We ran r2SCAN on Mg$_4$Pd$_3$In$_8$ [P$\bar{4}$m2, No. 115] and found that its E$_f$ is -0.31 eV atom⁻¹.

We ran PBEsol on Mg5S3Se2 [Cm] (+1.2% biaxial strain in the (001) plane) and found that its E(ε) − E(0) is 1.252 meV/atom and its ⟨σ$_∥$⟩ (tension positive) is 0.693 GPa.

When V$_5$Fe$_6$Sn [Immm, No. 71] is calculated with r2SCAN, the size of the spin moment per iron atom with spin-orbit interaction included is 2.41 μ_B and the net spin magnetisation including spin-orbit coupling is 6.01 μB per formula unit.

When EuSn$_3$I$_8$ [R$\bar{3}$m, No. 166] is calculated with r2SCAN+rVV10, the E$_f$ is -0.85 eV atom⁻¹.

We ran r2SCAN on orthorhombic Nd$_2$TiO$_5$ (at 300 K) and found that its median group speed of heat-carrying modes in the direction of best heat conduction is 2.6 km s⁻¹ and its τ$_{median}$ of heat carriers along the axis of largest κ is 14 ps.

We ran r2SCAN on CaPd4Cu2 [I4/mmm] and found that its absolute value of eQV_zz/h at the palladium nucleus is 95.7 MHz, its highest Pd NQR frequency is 27.6 MHz, its copper electric field gradient (V$_{zz}$) is 0.32 ×10²¹ V/m², its EFG asymmetry parameter η at the Cu site is 0.00, its absolute value of eQV_zz/h at the copper nucleus is 1.72 MHz and its highest Cu NQR frequency is 0.860 MHz.

We ran HSE06 on monoclinic Gd$_2$O$_3$ and found that its theoretical direct band gap is 5.29 eV. Experimentally, it has an optical gap of 5.1 eV (roughly, at an unstated temperature, by electron energy-loss spectroscopy, on a thinned polycrystal).

When Mg$_7$CuSi$_4$ [P$\bar{1}$, No. 2] (close pair) is calculated with PBEsol, the near-Fermi-level density of states (DOS, window half-width ≈ 0.4 eV) is 0.277 states/eV per atom and the energy of the pair relative to the two isolated defects is -0.129 eV.

When Rb$_2$MnSnS$_4$ [I$\bar{4}$, No. 82] is calculated with r2SCAN+rVV10, the electron effective mass m$_n$* (density of states) is 2.5 mₑ, the effective density of states in the conduction band at room temperature is 9.9e+19 cm⁻³, the energy offset of the next same-spin conduction band is 0.16 eV, the hole effective mass m$_h$* is 13 mₑ, the valence-band density-of-states effective mass is 10 mₑ and the effective density of states at the valence band edge at room temperature is 8.1e+20 cm⁻³.

When valence-band holes in SrBiO$_3$ [R$\bar{3}$c, No. 167] is calculated with r2SCAN with spin–orbit coupling (remark: The undoped crystal's own electrons and holes change the coefficient by 10 μV/K or more up to 10²¹ per cm³ at 300 K, up to 10²¹ at 600 K and up to 10²¹ at 900 K, and the second set's often at heavier doping and lower temperature too. Those values hang on the overlap, and on giving electrons and holes the same relaxation time. r2SCAN can close a real gap. HSE06 gives these bands no gap), the maximum power factor divided by relaxation time at room temperature is 0.55 ×10¹⁰ W/(m K² s), the maximum power factor divided by relaxation time at 600 K is 1.0 ×10¹⁰ W/(m K² s) and the maximum power factor divided by relaxation time at 900 K is 0.77 ×10¹⁰ W/(m K² s).

We ran optB86b-vdW on ferroelectric NaNO$_2$ and found that its isotropic shear modulus is 11.9 GPa, its isotropic Young's modulus is 31.5 GPa, its Poisson's ratio (polycrystalline average) is 0.318, its c$_{11}$ is 35.3 GPa, its c$_{12}$ is 23.0 GPa and its c$_{13}$ is 10.6 GPa.

We ran HSE06 on RbAuS$_2$ [Cmcm, No. 63] and found that its length of lattice vector a is 5.742 Å, its cell length b is 13.98 Å, its c-axis length is 6.982 Å, its ρ$_{calc}$ is 4.108 g/cc, its mean distance to the closest neighbouring atom is 2.616 Å and its min. internuclear distance is 2.344 Å.

We ran r2SCAN on Ti$_2$GeO$_6$ [P4$_2$/mnm, No. 136] and found that its effective mass of conduction electrons within the a–b plane is 3.1 mₑ and its conduction-band effective mass along c is 0.63 mₑ.

We ran HSE06 on a vacancy on the Ge sublattice in Dy$_3$AgGeS$_7$ [P6$_3$, No. 173] (remark: 4f levels left out) and found that its (2+/0) thermodynamic transition level above the valence band edge is 1.11 eV, its (2+/0) thermodynamic transition level below the conduction band edge is 1.82 eV, its (0/2-) thermodynamic transition level above the valence band edge is 1.41 eV, its (0/2-) thermodynamic transition level below the conduction band edge is 1.51 eV, its (2-/4-) thermodynamic transition level above the valence band edge is 1.77 eV and its (2-/4-) thermodynamic transition level below the conduction band edge is 1.15 eV.

When Si4Se7S [P3m1] is calculated with LDA (remark: doubtful: the gap is so narrow that the bands may be inverted), the hole eff. mass (directional harmonic avg.) is 0.369 mₑ.

When Cl₄F₂Rb₂Rh [C2/m] is calculated with r2SCAN+rVV10, the site-projected magnetic moment of Rh is 0.56 μ_B and the site-projected magnetic moment of F is 0.07 μ_B.

When La$_8$Ti$_7$IrNb$_7$WO$_{48}$ [P1, No. 1] is calculated with r2SCANh, the theoretical E$_{gap}$ is 1.93 eV.

We ran r2SCAN on Na$_6$(XeO$_6$)(O$_2$) [P$\bar{1}$, No. 2] and found that its volume is 12.8 A^3/atom.

We ran r2SCAN on YNbSi [I4/mmm, No. 139] and found that its shear modulus is 41.2 GPa, its modulus of elasticity is 110 GPa, its transverse contraction ratio is 0.33, its ρ$_{calc}$ is 5.61 g/cc, its modulus of hydrostatic compression is 106 GPa and its elastic anisotropy index Aᵁ is 15.

When TaMoB$_2$ [Amm2, No. 38] is calculated with r2SCAN, the bulk modulus K is 312 GPa.

We ran r2SCAN on CaPdSn$_2$ [P2$_1$/m, No. 11] and found that its D(E$_F$) with spin-orbit interaction is 0.39 per eV per atom.

We ran r2SCAN on HfTiC$_2$ [P4/mmm, No. 123] and found that its shear modulus is 190 GPa, its modulus of elasticity is 454 GPa, its transverse contraction ratio is 0.19, its ρ$_{calc}$ is 9.11 g/cc, its modulus of hydrostatic compression is 247 GPa and its elastic anisotropy index Aᵁ is 0.01.

We ran r2SCAN+rVV10 on La$_5$Co$_2$Te$_2$ [Cmcm, No. 63] and found that its mean Bader charge on lanthanum atoms is 1.05 e, its mean Bader charge on cobalt atoms is -1.21 e and its mean Bader charge on tellurium atoms is -1.43 e.

When valence-band holes in Sr$_2$CuInO$_3$S [P4/nmm, No. 129] is calculated with r2SCAN with spin–orbit coupling (remark: The undoped crystal's own electrons and holes change the coefficient by 10 μV/K or more up to 10¹⁸ per cm³ at 900 K, and the second set's often at heavier doping and lower temperature too. Those values hang on the gap, and on giving electrons and holes the same relaxation time. r2SCAN usually makes a gap too narrow. HSE06 gives these bands a gap of 2.00 eV), the Seebeck coefficient at room temperature and a carrier concentration of 1e+18 cm⁻³ is 603 uV/K, the Seebeck coefficient at room temperature and a carrier concentration of 1e+19 cm⁻³ is 406 uV/K, the Seebeck coefficient at room temperature and a carrier concentration of 1e+20 cm⁻³ is 214 uV/K and the Seebeck coefficient at room temperature and a carrier concentration of 1e+21 cm⁻³ is 46 uV/K.

When Ac$_2$In(SH)S$_4$ [Cmc2$_1$, No. 36] is calculated with r2SCAN, the mean Bader basin volume V$_{Bader}$ of In is 17.0 Å^3, the mean Bader basin volume V$_{Bader}$ of Ac is 23.9 Å^3, the mean Bader basin volume V$_{Bader}$ of H is 6.0 Å^3 and the mean Bader basin volume V$_{Bader}$ of S is 28.5 Å^3.

When CsBiHgBr$_6$ [P312, No. 149] is calculated with r2SCAN+rVV10, the E$_f$ is -0.98 eV atom⁻¹.

We ran rev-vdW-DF2 on Ga$_4$Se$_4$TeS [C2/m, No. 12] and found that its E$_f$ is -0.40 eV atom⁻¹.

We ran r2SCAN+rVV10 on La$_3$Sb$_2$O [Pnma, No. 62] and found that its La 5d partial density of states at the Fermi level per eV per La atom is 0.99, its La 4f partial density of states at the Fermi level per eV per La atom is 0.089, its Sb 5s partial density of states at the Fermi level per eV per Sb atom is 0.004, its Sb 5p partial density of states at the Fermi level per eV per Sb atom is 0.087 and its O 2p partial density of states at the Fermi level per eV per O atom is 0.056.

We ran r2SCAN on Ca3Ti2O7 [Cmc21] and found that its static relative permittivity is 72.0. In experiments on it, the static permittivity is 46 (ceramic, at 2.69 GHz).

When Mn$_2$AlCr$_3$S$_8$ [R$\bar{3}$m, No. 166] is calculated with r2SCAN, the maximum local magnetic moment is 4.13 μ_B, the volume magnetization μ$_{0M}$ is 0.00 T and the lowest energy among non-FM spin configurations, referenced to FM is -8 meV per magnetic atom.

When Ni$_2$AuSn$_4$ [R$\bar{3}$m, No. 166] is calculated with r2SCAN, the % change in a per 1% change in cell volume is 0.34 and the percent expansion of the c axis for 1% volume expansion is 0.33.

When antisite Sn on the Zn sublattice in kesterite Cu$_2$ZnSnSe$_4$ is calculated with HSE06 (remark: further charges may be stable), the no-phonon line energy for hole trapping by the defect in charge state +1 is 0.56 eV, the relaxation energy E$_{rel}$ (hole capture, initial charge +1) is 0.32 eV, the mean phonon energy ħω for hole capture at q = +1 is 20 meV, the HR factor S, lower limit (h⁺ capture, charge state +1) is 16.4 and the classical nonradiative hole-trapping barrier (defect charge +1 before capture) is 0.04 eV.